We ran r²SCAN on monoclinic AlCuNi<sub>3</sub>Y (space group #10) and found that its volume is 14.1 Å³ per atom.
When orthorhombic Al<sub>2</sub>Cu<sub>5</sub>Ba (space group #71) is calculated with r²SCAN, the volume is 17.4 Å³ per atom.
When trigonal Hf<sub>3</sub>AgTe<sub>6</sub> (space group #162) is calculated with r²SCAN+rVV10, the volume is 29.0 Å³ per atom.
When Pb2Zn2SSe3 (space group R3m) is calculated with r²SCAN+rVV10, the volume is 27.9 Å³ per atom.
We ran r²SCAN on Li3BaReN3 (space group R-3) and found that its volume is 12.8 Å³ per atom.
We ran MACE-MPA-0 (machine-learned potential) on rhombohedral BiScCa<sub>2</sub>O<sub>6</sub> (space group #148) and found that its volume is 13.7 Å³ per atom.
When orthorhombic hafnium(IV) selenide (space group #61) is calculated with MACE-MPA-0 (machine-learned potential), the volume is 22.7 Å³ per atom.
We ran r²SCAN on trigonal Ag<sub>2</sub>YbLiSb<sub>2</sub> (space group #164) and found that its volume is 22.2 Å³ per atom.
We ran r²SCAN on tetragonal GaCu<sub>2</sub>Ba<sub>5</sub> (space group #140) and found that its volume is 38.2 Å³ per atom.
We ran r²SCAN+U on orthorhombic MnCaGeO<sub>4</sub> (space group #62) and found that its volume is 13.5 Å³ per atom.
When orthorhombic caesium nitrite (space group #44) is calculated with HSE, the volume is 26.1 Å³ per atom.
We ran r²SCAN+rVV10 on cubic Cu<sub>4</sub>Tm<sub>2</sub>Rb<sub>3</sub>Br<sub>13</sub> (space group #201) and found that its volume is 29.3 Å³ per atom. When it is measured, the volume is 30.37 Å³/atom (diffraction).
When HgBeTe2 (space group I-42d) is calculated with r²SCAN+rVV10, the volume is 27.7 Å³ per atom.
We ran SOGGA on hexagonal AlAgZr (space group #187) (-0.75% uniaxial strain along [0001]) and found that its volume is 18.0 Å³ per atom.
We ran r²SCAN+rVV10 on orthorhombic AgYBaSe<sub>2</sub>S (space group #63) and found that its volume is 25.6 Å³ per atom.
We ran GFN1-xTB (tight binding) on trigonal GeSi<sub>4</sub>C<sub>5</sub> (space group #156) and found that its volume is 11.5 Å³ per atom.
When tetragonal Cu<sub>4</sub>Ni<sub>15</sub>Fe (space group #85) is calculated with r²SCAN, the volume is 10.8 Å³ per atom.
When CaRhAl (space group Pnma) is calculated with r²SCAN, the volume is 19.3 Å³ per atom.
When AlB2-type zirconium boride (space group #191) is calculated with r²SCAN, the volume is 10.3 Å³ per atom. Experiment gives it a volume of 10.18 Å³/atom (diffraction).
When rhombohedral Ra<sub>2</sub>AsI (space group #166) is calculated with HSE, the volume is 46.0 Å³ per atom.
We ran HSEsol+SOC on LaPb (space group Pm-3m) and found that its volume is 31.0 Å³ per atom.
We ran r²SCAN on TiMn2Ga5 (space group I4/mmm) and found that its volume is 14.5 Å³ per atom.
When orthorhombic Hg<sub>2</sub>SeS (space group #65) is calculated with HSE, the volume is 29.1 Å³ per atom.
When tetragonal Al<sub>2</sub>Sc<sub>2</sub>Y<sub>3</sub>N<sub>7</sub> (space group #139) is calculated with HSE, the volume is 12.2 Å³ per atom.
When triclinic Hg<sub>4</sub>Mg<sub>2</sub>Se<sub>3</sub>S<sub>3</sub> (space group #1) is calculated with GGA-PBEsol (remark: doubtful: it relaxed to a cell whose proportions differ from the given one's by over 8%), the volume is 26.0 Å³ per atom.
When hexagonal AlTi<sub>2</sub> (space group #189) is calculated with BLYP, the volume is 17.4 Å³ per atom.
We ran r²SCAN on tetragonal InIrLa<sub>2</sub> (space group #123) and found that its volume is 27.2 Å³ per atom.
We ran r²SCAN on tetragonal CaLiRbTe<sub>2</sub> (space group #119) and found that its volume is 37.3 Å³ per atom.
We ran r²SCAN+rVV10 on orthorhombic Pt<sub>2</sub>PdRb<sub>2</sub>S<sub>4</sub> (space group #69) and found that its volume is 24.4 Å³ per atom.
When monoclinic Ca<sub>2</sub>H<sub>3</sub>B<sub>5</sub>O<sub>11</sub> (space group #5) is calculated with r²SCAN, the volume is 9.2 Å³ per atom.
We ran LDA on orthorhombic SnHgSeTe (space group #38) and found that its volume is 26.6 Å³ per atom.
We ran r²SCAN on cubic SnCoTiLi (space group #216) and found that its volume is 13.9 Å³ per atom.